DFT results

At the r2SCAN meta-GGA level, orthorhombic PdS2 (space group Pbca) shows a calculated bandgap energy of 0.39 eV. When it is measured, the band gap is 0.7 eV.
At the r2SCAN meta-GGA level, tetragonal Sr₂Pd₃AgZn₄ (space group P4̄m2) shows an imaginary part of the interband dielectric function at 0.5 eV of 83, an imaginary part of the interband dielectric function at 0.75 eV of 51, an imaginary part of the interband dielectric function at 1 eV of 43, an imaginary part of the interband dielectric function at 1.25 eV of 25, an imaginary part of the interband dielectric function at 1.5 eV of 22 and an imaginary part of the interband dielectric function at 2 eV of 11.
According to r2SCAN meta-GGA, Ta3Nb3Rh2 (space group Pmm2) has a dNN(Nb–Nb) of 2.55 Å, a minimum tantalum–niobium bond distance d_min of 2.56 Å, a dNN(Ta–Ta) of 2.58 Å, a minimum niobium–rhodium bond distance d_min of 2.86 Å and a minimum tantalum–rhodium bond distance d_min of 2.86 Å.
According to r2SCAN+rVV10, orthorhombic CsSrGaSe₃ (space group Cmcm) has an energy above the convex hull of 71 meV per atom, a cohesive energy of the solid of 3.82 eV/atom and a ρ_calc of 4.40 g/cm^3.
At the r2SCAN meta-GGA level, a (1 0 0)-oriented surface of monoclinic Lu₃IrO₇ (space group P2₁/m) (terminated by a half-occupied layer of O, with O beneath and, on the other side, terminated by a half-occupied layer of O, with 3 O beneath) shows a mean E_surf of 1.17 J m⁻² and a tensile surface stress averaged over both faces and all in-plane directions of 2.6 N/m.
According to RPA+ on HSE06's orbitals, migration of the Sn interstitial in zinc-blende GaSb (q=+2) (remark: The program warned of gap_may_close) has an Em (3D) of 1.42 eV.
At the r2SCAN meta-GGA level, Cs3NaMoWO8 (space group P3m1) (-1% biaxial strain in the (0001) plane) shows a volume of 20.2 A^3/atom.
At the r2SCAN and r2SCAN+rVV10 level, trigonal Mg₄CdTe₅ (space group P3m1) (remark: signs depend on the cell's orientation) shows an electronic EO coefficient r33^el of 2.02 pm/V, an electronic EO coefficient r13^el of -1.05 pm/V, an electronic EO coefficient r51^el of -1.05 pm/V and an electronic EO coefficient r22^el of 0.80 pm/V.
According to r2SCAN with spin–orbit coupling, monoclinic BaIn₂P₂ (space group P2₁/m) (remark: The undoped crystal's own electrons and holes change the coefficient by 10 μV/K or more up to 10¹⁹ per cm³ at 900 K, and the second set's often at heavier doping and lower temperature too. Those values hang on the gap, and on giving electrons and holes the same relaxation time. r2SCAN usually makes a gap too narrow. HSE06 gives these bands a gap of 0.96 eV) has an intrinsic carrier concentration at 600 K of 4.6e+16 cm⁻³ and an intrinsic carrier concentration at 900 K of 8.8e+17 cm⁻³.
At the r2SCAN meta-GGA level, hexagonal InHf₃N₂ (space group P6₃/mmc) shows a 450 nm reflectance of 51 %, a 550 nm reflectance of 62 %, a 633 nm reflectance of 62 % and a 650 nm reflectance of 62 %.
At the r2SCAN+rVV10 level, triclinic C₁₆H₈N₂ (space group P1̄) shows a density of states effective mass for electrons of 2.8 m_0, an effective conduction band density of states (300 K) of 1.2e+20 cm⁻³, a ΔE to next CB of 2.02 eV, a hole effective mass mh* of 4.0 m_0, a hole DOS mass mdh of 3.5 m_0 and a 300 K effective density of valence-band states NV of 1.7e+20 cm⁻³.
According to PET-OMAD-S (machine-learned potential), tetragonal In₄LaCd (space group P4/mmm) has a frequency of the lowest Γ-point optical mode (negative values denote imaginary frequencies) of 39.91 cm-1.